Computed values

[r2SCAN+rVV10] rhombohedral As1 S3 Tl3 (R3m, no. 160): volumetric mass density = 7.05 g/cc, energy relative to the most stable decomposition products = -26 meV per atom, cohesive energy = 3.16 eV per atom; vs lab value: density = 7.18 g/cm³ (ellisite, calculated from X-ray cell)
[r2SCAN+rVV10 with independent particles and HSE06's gap, where absorption reaches 1 per μm] trigonal Ba1 Ge1 H1 In1 (P3m1, no. 156): optical absorption edge taken at α = 1 μm⁻¹ = 0.89 eV
[PBEsol] WTiC (Cmmm): lowest Γ-point phonon frequency excluding acoustic modes (imaginary reported as negative) = -71.61 1/cm
[LDA] cubic Ti (Fm-3m, no. 225): V/N = 16 Å³/atom; vs lab value: Ti (P63/mmc): volume = 17.64 Å³/atom (diffraction)
[LDA] tetragonal Au2 Y1 (I4/mmm, no. 139): calculated bandgap = 0.0 eV
[PBEsol] (11-20) rhombohedral C2 Ta1 Ti1 surface (R-3m, no. 166), 4.6 Å slab: specific surface energy = 4.0 J/m²
[HSE06+D3] ScCdAsSe (P3m1): magnetic moment = 0.0 μ_B/atom
[PBEsol+D3(BJ)] hcp Cd, at p = 3 GPa: V/N = 19 Å³/atom; vs lab value: Cd (P63/mmc) at ambient pressure: volume = 21.59 Å³/atom (diffraction)
[vdW-DF3-opt2] hexagonal Cl3 Mo1 (P-62m, no. 189): volumetric mass density = 3.52 g/cc; vs lab value: Cl3 Mo1 (phase not stated): density = 3.74 g/cm³
[PBEsol] cubic Cr2 Cu1 Se4 (Fd-3m, no. 227): magnetic moment = 0.7 μ_B/atom; vs lab value: saturation moment per atom = 0.706 μB (normal spinel)
[PBEsol] hexagonal B2 Ca1 Ru3 (P6/mmm, no. 191): calculated bandgap = 0.0 eV
[r2SCAN] rhombohedral C1 In1 Mg1 N3 (R3m, no. 160): calculated bandgap = 2.3 eV
[r2SCANh] Li3AlGeO5 (Pna21): formation enthalpy = -2.5 eV per atom
[PBE+D3(BJ)] orthorhombic B2 N1 P1 (Amm2, no. 38): lowest Γ-point phonon frequency excluding acoustic modes (imaginary reported as negative) = 375.2 1/cm
[HSE06] tetragonal Bi2 Br1 Lu1 O4 (P4/mmm, no. 123): calculated lowest direct bandgap = 2.83 eV
[r2SCAN] orthorhombic C2 Ce1 Co1 (Amm2, no. 38): calculated bandgap = 0.0 eV